{"compound": "SrPbHf₂S₄O₂", "space_group": "No. 44", "method": "r²SCAN", "remark": "doubtful", "hole mass (harmonic mean over directions) [m_e]": 0.982}
{"compound": "HfPdCuAl", "space_group": "No. 216", "method": "r²SCAN", "colour CIELAB (L*)": 73, "colour CIELAB (a*)": 8, "colour CIELAB (b*)": 12, "colour CIELAB (C*)": 15}
{"compound": "RbCuFe2Cl8", "space_group": "C2/m", "method": "r2SCAN+U+rVV10 shifted to the HSE06 gap", "computed onset above band gap [eV]": 0.02, "onset of direct absorption at 10 per μm [eV]": 1.88, "direct absorption at 589 nm [per μm]": 33, "efficiency of an ideal solar cell 0.5 μm thick by direct absorption [%]": 25.7}
{"compound": "Sc5Pb3 on ZnO(0001)", "method": "r²SCAN", "interface energy [J/m²]": -5.20}
{"compound": "Ti2MnPt3", "space_group": "P4/mmm", "method": "r2SCAN with spin–orbit coupling", "spin magnetisation [T]": 0.17}
{"compound": "Yb₄O₄Se₃", "space_group": "No. 12", "method": "r²SCAN", "plasma frequency [eV]": 3.45, "rms Fermi velocity [×10⁵ m/s]": 2.42, "resistivity times mean free path [×10⁻¹⁶ Ω m²]": 24.7, "lowest plasma frequency [eV]": 0.68, "highest plasma frequency [eV]": 5.71, "resistivity times mean free path along best axis [×10⁻¹⁶ Ω m²]": 11.3}
{"compound": "UP₂O₇", "space_group": "No. 1", "method": "r2SCAN+U", "elastic constant (C11) [GPa]": 124, "elastic constant (C12) [GPa]": 28.7, "elastic constant (C13) [GPa]": 26.0, "elastic constant (C22) [GPa]": 47.2, "elastic constant (C23) [GPa]": 34.6, "elastic constant (C33) [GPa]": 57.1}
{"compound": "MgZrO₃ (magnesium zirconate)", "space_group": "No. 148", "system": "(0001) face, 9.4 Å film", "method": "LDA", "remark": "doubtful: it includes the strain energy of another functional's geometry", "surface energy [J/m²]": 1.56}
{"compound": "Au4SnSb2", "space_group": "C2/c", "system": "121Sb Mössbauer spectrum", "method": "r²SCAN", "isomer shift against InSb (Sb) [mm/s]": -2.45, "quadrupole coupling (Sb) [mm/s]": 2.95, "field gradient Vzz (Sb) [×10²¹ V/m²]": -6.72, "field gradient's asymmetry (Sb)": 0.31}
{"compound": "Ca₅Al₂P₆", "space_group": "No. 55", "method": "r²SCAN", "net magnetic moment [μB per atom]": 0.00}
{"compound": "KBr2Cl6", "space_group": "C2/c", "method": "HSE", "computed gap of one spin [eV]": 3.15}
{"compound": "SrCaNI", "space_group": "P-3m1", "method": "SG4", "lowest optical phonon at the zone centre (negative if imaginary) [cm⁻¹]": 49.42, "mean electronic relative permittivity": 5.918, "long-wavelength refractive index (mean over directions)": 2.433, "birefringence (extraordinary less ordinary index)": 0.017}
{"compound": "(100) elpasolite Cs₂KFeF₆ surface", "system": "KFeF₄-terminated, with F beneath, from the bulk band edges", "method": "HSE", "surface electron affinity [eV]": 2.63}
{"compound": "Sr₆La₂Bi₃Sb₃", "space_group": "No. 5", "method": "r²SCAN", "shear modulus [GPa]": 23, "Young's modulus [GPa]": 58}
{"compound": "Sc2Pd5In", "space_group": "Pbam", "method": "r²SCAN", "electrons per atom (filled shells, Sc 3d)": 1.7, "band centre from the Fermi level (filled shells, Sc 3d) [eV]": -3.42, "electrons per atom (filled shells, Pd 4d)": 9.3, "band centre from the Fermi level (filled shells, Pd 4d) [eV]": -3.78, "electrons per atom (filled shells, In 5s)": 1.1, "band centre from the Fermi level (filled shells, In 5s) [eV]": -6.88}
{"compound": "CsAlF₄ (cesium tetrafluoroaluminate)", "space_group": "No. 123", "method": "r²SCAN", "volume [Å³ per atom]": 15.0, "expt.": "CsAlF4 (P-62m): volume = 16.12 Å³/atom (diffraction)"}
{"compound": "HfNi₅B₂", "space_group": "No. 71", "method": "r²SCAN", "unscreened plasma energy of free electrons [eV]": 4.14, "least unscreened plasma energy over polarisations [eV]": 3.17, "lowest plasmon [eV]": 20.15, "plasmonic quality −ε1/ε2 at 633 nm": 0.31, "sunlight absorbed by an opaque piece [%]": 35, "daylight through a 10 nm film [%]": 19}
{"compound": "FrBa2Zn2F9", "space_group": "R3m", "method": "r²SCAN", "electron mass (in the ab plane) [m_e]": 0.46, "electron mass (along c) [m_e]": 0.50}
{"compound": "C₈H₈Cl₂N₄Zn", "space_group": "No. 68", "method": "r2SCAN+rVV10", "elastic constant (C11) [GPa]": 45.7, "elastic constant (C12) [GPa]": 9.9, "elastic constant (C13) [GPa]": 30.9, "elastic constant (C22) [GPa]": 20.6, "elastic constant (C23) [GPa]": 11.1, "elastic constant (C33) [GPa]": 47.4}
{"compound": "C₅H₁₈Cl₃N₅O₃RuS", "space_group": "No. 4", "method": "r2SCAN+rVV10", "mean Bader charge (Cl) [e]": -0.58}
{"compound": "Cd₃MgS₃Te", "space_group": "No. 160", "method": "LC-ωPBE", "bulk modulus [GPa]": 61}
{"compound": "TmAu₂", "space_group": "No. 139", "method": "r²SCAN", "states at Fermi level with spin-orbit coupling [per eV per atom]": 0.32}
{"compound": "PdBr₂ (palladium(II) bromide)", "space_group": "No. 15", "method": "r2SCAN with spin–orbit coupling", "remark": "The undoped crystal's own electrons and holes change the coefficient by 10 μV/K or more up to 10¹⁸ per cm³ at 600 K and up to 10¹⁹ at 900 K, and the second set's often at heavier doping and lower temperature too. Those values, of which some even have their sign reversed, hang on the gap, and on giving electrons and holes the same relaxation time. r2SCAN usually makes a gap too narrow. HSE06 gives these bands a gap of 1.84 eV", "undoped conductivity over relaxation time (best conducting, 600 K) [×10¹⁸ per Ω m s]": 0.0089, "undoped conductivity over relaxation time (best conducting, 900 K) [×10¹⁸ per Ω m s]": 0.22, "undoped conductivity over relaxation time (second, 600 K) [×10¹⁸ per Ω m s]": 0.0052, "undoped conductivity over relaxation time (second, 900 K) [×10¹⁸ per Ω m s]": 0.12, "undoped conductivity over relaxation time (third, 600 K) [×10¹⁸ per Ω m s]": 0.0028, "undoped conductivity over relaxation time (third, 900 K) [×10¹⁸ per Ω m s]": 0.054}
{"compound": "CH₇P₇O₄", "space_group": "No. 7", "system": "at 3 GPa", "method": "r2SCAN+D3(BJ)", "remark": "doubtful", "hole mass (harmonic mean over directions) [m_e]": 1.574}
{"compound": "tetragonal silver indium selenide", "system": "Ta substitutional on Ag, 1 in 8", "method": "r²SCAN", "lattice constant a [Å]": 6.185, "lattice constant c [Å]": 11.94, "mean distance from the doped site to its 4 nearest neighbours [Å]": 2.469, "change in volume per atom [%]": 1.665}
{"compound": "Na₂Se₂O₇", "space_group": "No. 2", "method": "r²SCAN", "remark": "without LO-TO splitting", "highest zone-center phonon frequency [cm⁻¹]": 973}
{"compound": "CdBeSe₂", "space_group": "No. 122", "system": "CB electrons", "method": "HSE06 with spin–orbit coupling", "Seebeck coefficient at 900 K (doping 1e+18 per cm³) [μV/K]": -426, "Seebeck coefficient at 900 K (doping 1e+19 per cm³) [μV/K]": -235, "Seebeck coefficient at 900 K (doping 1e+20 per cm³) [μV/K]": -87}
{"compound": "Cu₂BeSiTe₄", "space_group": "No. 121", "method": "r2SCAN+rVV10", "elongation of the equilibrium shape": 1.06, "flatness of the equilibrium shape": 1, "share of the equilibrium shape on its main form of face [%]": 47, "mean surface energy of the equilibrium shape [J/m²]": 0.552, "formation energy of a 5 nm particle [eV per atom]": -0.058, "sphericity of the equilibrium shape": 0.95}
{"compound": "Na4SrSi3O9", "space_group": "R32", "method": "r²SCAN", "nearest neighbours (Si–O) [Å]": 1.59, "nearest neighbours (Na–O) [Å]": 2.23, "nearest neighbours (Sr–O) [Å]": 2.62}
{"compound": "CuNiSe₂", "space_group": "No. 164", "method": "r²SCAN", "largest atomic moment [μB]": 1.02, "magnetisation [T]": 0.19, "size of the spin polarisation at Fermi level [%]": 65, "lead of parallel spins over the best other order [meV per magnetic atom]": 38}
{"compound": "LiTiV₂O₆", "space_group": "No. 1", "method": "r2SCAN+U", "mean electron effective mass [electron masses]": 5.00}
{"compound": "SrF₂(110) on top of AlInP₂(112) [zincblende (110)], coincidence cell 2", "method": "r2SCAN+rVV10", "work of separation [J/m²]": 0.976, "shortest distance across [Å]": 1.79, "interface dipole [eV]": -2.66}